Computed values

tetragonal intermetallic CoPt (space group P4/nmm, No. 129) by LDA (remark: doubtful) => magnetocrystalline anisotropy energy (MAE, easy axis positive) 0.526 meV/atom, MAE per unit volume (positive for easy-axis anisotropy) 6.699 MJ/m³; vs observed: CoPt (L1_0): magnetic anisotropy constant = 4.9 MJ/m³ (298 K, uniaxial constant Ku)
monoclinic GeAsP (space group C2, No. 5) by r2SCAN and r2SCAN+rVV10 => largest electro-optic tensor element r_ij 2.22 pm/V, maximum electro-optic figure of merit n³r 60.7 pm/V, maximum n³r/ε with ε along the applied field 5.99 pm/V
half-Heusler IrNbGe (space group F-43m, No. 216) by r2SCAN + spin-orbit coupling (remark: The undoped crystal's own electrons and holes change the coefficient by 10 μV/K or more up to 10¹⁹ per cm³ at 900 K, and the second set's often at heavier doping and lower temperature too. Those values hang on the gap, and on giving electrons and holes the same relaxation time. HSE06 gives these bands a gap of 1.27 eV) => σ/τ at zero doping and T = 600 K 0.0048 ×10¹⁸ per Ω m s, σ/τ at zero doping and T = 900 K 0.13 ×10¹⁸ per Ω m s
monoclinic gallium aluminum nitride Ga3AlN4 (space group Pm, No. 6), (011) surface, Ga2N2 termination above GaAlN2, from the bulk band edges by r2SCAN => E_vac − E_VBM 6.0 eV
tetragonal NaB7C2 (space group P4/mmm, No. 123) by r2SCAN+rVV10 => shear modulus G 95 GPa, tensile modulus 238 GPa
hexagonal niobium zinc carbide Nb3ZnC2 (space group P6_3/mmc, No. 194) by r2SCAN => R at λ = 450 nm 52 %, R at λ = 550 nm 56 %, R at λ = 633 nm 58 %, R at λ = 650 nm 58 %
orthorhombic intermetallic Ca2GaSn (space group Amm2, No. 38) by r2SCAN => shortest Ga–Sn bond length 2.76 Å, shortest Ca–Ga bond length 3.21 Å
tetragonal intermetallic MgFe4Sn6 (space group I-42m, No. 121) by r2SCAN => zz component of the Mg electric-field-gradient tensor in its principal axis system 0.19 ×10²¹ V/m², magnesium electric field gradient (EFG) asymmetry parameter 0.89, magnitude of e²qQ/h at the Mg site 0.928 MHz, highest zero-field quadrupole resonance frequency of the Mg nuclei 0.250 MHz, zz component of the Fe electric-field-gradient tensor in its principal axis system -2.03 ×10²¹ V/m², iron electric field gradient (EFG) asymmetry parameter 0.85
CsNaGe2 (space group P21/c) by r2SCAN => number of electrons in occupied 5p states per Cs atom 5.9, occupied Cs 5p band centre relative to the VBM -9.78 eV, number of electrons in occupied 4s states per Ge atom 1.6, occupied Ge 4s band centre relative to the VBM -6.98 eV, number of electrons in occupied 4p states per Ge atom 3.0, occupied Ge 4p band centre relative to the VBM -1.60 eV
monoclinic GeSiS3 (space group P2_1/c, No. 14) by r2SCAN+rVV10 => volume 23 Å³ per atom
SrAu2P4 (space group Fddd), at 300 K by r2SCAN => phonon thermal conductivity (κ_ph) 2.5 W/(m K), isotopically pure lattice thermal conductivity 2.5 W/(m K), lattice thermal conductivity including grain-boundary scattering (100 nm grains) 2.2 W/(m K), thermal diffusivity of the lattice 1.5 mm²/s, constant-volume heat capacity 1.66 MJ/(m³ K), heat-capacity-weighted mean anharmonic linewidth relative to frequency (%) 1.6
hexagonal silver cobalt oxide AgCoO2 (space group P6_3/mmc, No. 194), C-on-O substitution (CO), site 4f at 1/3 2/3 0.16 by r2SCAN with HSE06 band edges (remark: further charges may be stable) => (-2/-1) double acceptor level above the valence band 2.31 eV, (-2/-1) double acceptor level below the conduction band 0.45 eV
monoclinic Ce5N4F (space group C2/m, No. 12) by r2SCAN => plasma frequency 3.02 eV, Fermi velocity v_F (rms) 3.35 ×10⁵ m/s, ρλ 22.1 ×10⁻¹⁶ Ω m², minimum plasma energy ħω_p 2.31 eV, ω_p,max 3.37 eV, resistivity scaling figure of merit ρλ for the best axis 18.0 ×10⁻¹⁶ Ω m²
Ruddlesden-Popper SnBa2O4, +1% uniaxial strain along [110] by HSE06 => volume 16 Å³ per atom; vs observed: unstrained SnBa2O4 (I4/mmm): volume = 16.17 Å³/atom (diffraction)
monoclinic scandium tin fluoride ScSnF7 (space group P2_1, No. 4) by HSE06 => calculated direct band gap 7.43 eV, calculated E_gap with SO coupling 7.43 eV, calculated direct band gap with SOC 7.43 eV
MgTi2MnRh2Al2 (space group P-4m2) by r2SCAN => shear modulus G 64.4 GPa, tensile modulus 168 GPa, Poisson ratio 0.30, ρ 6.10 g/cc, bulk modulus of elasticity 142 GPa, universal anisotropy 2.2
tetragonal lanthanum magnesium iron carbide La2MgFeC (space group P4/mmm, No. 123) by r2SCAN => magnitude of e²qQ/h at the Mg site 3.30 MHz, highest zero-field quadrupole resonance frequency of the Mg nuclei 0.990 MHz, zz component of the Fe electric-field-gradient tensor in its principal axis system -12.1 ×10²¹ V/m², iron electric field gradient (EFG) asymmetry parameter 0.00, zz component of the C electric-field-gradient tensor in its principal axis system -2.54 ×10²¹ V/m², carbon electric field gradient (EFG) asymmetry parameter 0.00
B2 FeCo, +2.4% biaxial strain in the (110) plane, other dimensions held by r2SCAN => calculated energy gap 0.0 eV; vs observed: unstrained FeCo (phase not stated): band gap = 0 eV (metallic, no gap)
tetragonal magnesium cadmium zinc telluride MgCdZn2Te4 (space group I-42m, No. 121), Zn vacancy defect (VZn) by r2SCAN+rVV10 with HSE06 band edges (remark: further charges may be stable) => ZPL of the conduction-band-to-defect transition (initial charge state -1) 1.38 eV, reorganisation energy λ for electron capture by a centre of charge -1 0.32 eV, mean phonon energy of the q → q − 1 electron-capture transition with q = -1 17 meV, HR factor S, lower limit (e⁻ capture, charge state -1) 18.8, classical electron capture barrier ΔE_b (initial charge -1) 0.87 eV, PL band maximum ħω_max for radiative capture of a CBM electron in charge state -1 1.06 eV
tetragonal intermetallic Sr2MgIn4Al3 (space group P-4m2, No. 115) by r2SCAN => magnitude of e²qQ/h at the Mg site 5.12 MHz, highest zero-field quadrupole resonance frequency of the Mg nuclei 1.54 MHz
hexagonal intermetallic La3HfBi5 (space group P6_3/mcm, No. 193), (10-10) surface, La termination above Bi by r2SCAN+rVV10 => surface energy γ 0.7 J m⁻²
monoclinic lutetium hafnium oxide Lu2Hf2O7 (space group C2/m, No. 12) by r2SCAN => compression modulus 119 GPa
ZnGa2TeSe3 (space group P1) by r2SCAN+rVV10 => constant-volume specific heat capacity at 298 K 0.291 J/g·K
cubic intermetallic La4MnGa12 (space group Im-3m, No. 229) by r2SCAN => number of electrons in occupied 4s states per Ga atom 1.1, Ga 4s-band center vs. E_F (occupied states) -5.86 eV, number of electrons in occupied 4p states per Ga atom 2.0, Ga 4p-band center vs. E_F (occupied states) -2.89 eV
rhombohedral SrCo2As2O8 (space group R-3, No. 148) by HSE06 => calculated energy gap 3.8 eV
orthorhombic barium vanadium fluoride BaVF4 (space group Cmcm, No. 63) by r2SCAN+U => splitting between the top valence band and the next same-spin band 0.00 eV
monoclinic barium gallium oxide Ba4Ga2O7 (space group P2_1/c, No. 14), O vacancy defect (VO), site 4e at 0.01 0.66 0.18, in the growth that favours it most by r2SCAN with HSE06 band edges (remark: further charges may be stable) => charge-state +2 formation energy (E_F at the VB maximum) -5.29 eV, charge-state +1 formation energy (E_F at the VB maximum) -1.86 eV, charge-state 0 formation energy (E_F at the VB maximum) 0.93 eV
monoclinic GePN3 (space group P2_1, No. 4) by r2SCAN => elastic stiffness constant C44 65.2 GPa, elastic stiffness constant C55 71.1 GPa, elastic stiffness constant C66 130 GPa, elastic stiffness constant C15 7.6 GPa, elastic stiffness constant C25 -4.1 GPa, elastic stiffness constant C35 -4.5 GPa
Nd3AlGe3 (space group Imm2) by phonons alone in r2SCAN, at 300 K => electron mean free path λ at room temperature (r2SCAN, with any SOC correction) 5.5 nm, ρ_ph(300 K) from r2SCAN with any SOC correction 58.27 micro-ohm cm
24R-SiC, P-on-Si substitution (PSi), site 3a at 0 0 0.46 by HSE06 => (0/+1) donor level above the valence band 2.54 eV, donor ionization energy (0/+1) 0.07 eV; vs observed: SiC (4H, P63mc): defect level below the conduction band = 53 meV (for P, donor, hexagonal site, electrical measurements), defect level below the conduction band = 93 meV (for P, donor)
C2/c LuNbO4(110) on P-4m2 HgCdTe2(100) [zincblende (110)] by r2SCAN+rVV10 with HSE06 band edges => valence band offset (LuNbO4 relative to HgCdTe2) -2.35 eV, conduction band offset (LuNbO4 relative to HgCdTe2) 2.42 eV
BiTa3O10 (space group Pmm2), (012) surface by r2SCAN (remark: may be polar) => surface energy γ 0.8 J m⁻²